a Pourbaix diagram (r2SCAN+U, with tabulated energies of ions and oxides) run on NbV3O8 (space group Cmmm), pH: 7 finished: ΔG_pbx (pH 7, 1.23 V) = 0.29 eV atom⁻¹, mole fraction of constituent elements other than O and H leached or evolved as gas at 1.23 V, pH 7 = 75 %
a Pourbaix diagram (r2SCAN, with tabulated energies of ions and oxides) run on RbBa3Ca12Nb16O48 (space group Fm-3), pH: 7 finished: ΔG_pbx (pH 7, 1.23 V) = 0.47 eV atom⁻¹, mole fraction of constituent elements other than O and H leached or evolved as gas at 1.23 V, pH 7 = 25 %, PBR based on oxygen-containing solid products (pH 7, 1.23 V) = 0.9